First-principles data

| Compound | Symmetry | System | observed | Method | Remark | Result |
|---|---|---|---|---|---|---|
| Mg2Cd2ZnTe5 | R3m, rhombohedral | - | - | r2SCAN meta-GGA | - | ΔHf -0.75 eV atom⁻¹ |
| NiRh4Pt4 | I4/mmm | - | - | r2SCAN meta-GGA | - | real permittivity ε′ at 633 nm -26; imaginary part of the dielectric function at 633 nm 28 |
| Li2O | Pnma | -1.2% biaxial strain in the (001) plane | unstrained Li2O (antifluorite, Fm-3m): highest zone-centre phonon = 520 cm⁻¹ (powder, Raman spectroscopy) | GGA-PBEsol | without LO-TO splitting | top zone-centre optical mode 675 cm-1 |
| Nd3FeGaSe7 | P6_3, hexagonal | - | - | r2SCAN meta-GGA | - | average spin moment per Fe atom including induced moments 3.9 μB |